According to HSEsol, Cr3Si (Pm-3n) (remark: in the listed cell's axes, as a mean over any domains of the calculated R-3c structure) has an elastic constant C11 of 191 GPa, an elastic constant C12 of 60.8 GPa, an elastic constant C13 of 60.8 GPa, an elastic constant C33 of 191 GPa, an elastic constant C44 of 89.9 GPa and an elastic constant C66 of 89.9 GPa. Experimentally, it has a C11 of 415.5 GPa (single crystal, ultrasonic wave speeds), a C12 of 98.7 GPa and a C44 of 129 GPa.
At the PBE level, antiferroelectric KCN (remark: in the model cell's axes, which needn't be the real crystal's) shows an elastic constant C11 of 25.2 GPa, an elastic constant C12 of 4.4 GPa, an elastic constant C13 of 15.9 GPa, an elastic constant C33 of 36.0 GPa, an elastic constant C44 of 1.5 GPa and an elastic constant C66 of 4.7 GPa.
At the B3LYP level, α-As2Te3 (C2/m) (remark: it relaxed far from the starting structure; from a calculation that gave no moduli) shows an elastic constant C11 of 0.1 GPa, an elastic constant C12 of 0.1 GPa, an elastic constant C13 of -0.1 GPa, an elastic constant C33 of 3.7 GPa, an elastic constant C44 of 1.1 GPa and an elastic constant C66 of -0.4 GPa.
At the MACE-MPA-0 (machine-learned potential) level, NiNb (Pm-3m) (remark: doubtful: the cell is unstable against strain in DFT) shows an elastic constant C11 of 146.3 GPa, an elastic constant C12 of 197.8 GPa and an elastic constant C44 of 46.76 GPa.
According to PBEsol, TaSiCSn (R3m) (remark: doubtful: the cell is unstable against strain in DFT) has an elastic constant C11 of 122.1 GPa, an elastic constant C12 of 124.9 GPa, an elastic constant C13 of 88.18 GPa, an elastic constant C33 of 357.2 GPa and an elastic constant C44 of -141.2 GPa.
At the vdW-DF-cx level, Re3B (Cmcm) (remark: from a calculation that gave no moduli) shows an elastic constant C11 of 612 GPa, an elastic constant C12 of 281 GPa, an elastic constant C13 of 275 GPa, an elastic constant C33 of 587 GPa, an elastic constant C44 of -45.7 GPa and an elastic constant C66 of 242 GPa.
According to BLYP, fcc PdH (remark: from a calculation that gave no moduli) has an elastic constant C11 of 141 GPa, an elastic constant C12 of 146 GPa, an elastic constant C13 of 146 GPa, an elastic constant C33 of 141 GPa, an elastic constant C44 of 47.8 GPa and an elastic constant C66 of 47.8 GPa.
According to r2SCAN, HgCa2O3 (P-3m1) (remark: doubtful: the cell is unstable against strain in DFT) has an elastic constant C11 of 183.8 GPa, an elastic constant C12 of 103.2 GPa, an elastic constant C13 of 82.49 GPa, an elastic constant C33 of 184.9 GPa and an elastic constant C44 of -48.59 GPa.